Computed values

GW (G₀W₀@PBE) gives α-CsCl a calculated VBM–CBM gap of 7.89 eV. In experiments on CsCl (Pm-3m), the band gap is 8.3 eV.
GW (G₀W₀@PBE) gives SnO2 (P42/nmc) a calculated VBM–CBM gap of 1.79 eV. Experiment gives SnO2 (tetragonal) a band gap of 3.6 eV (bulk value).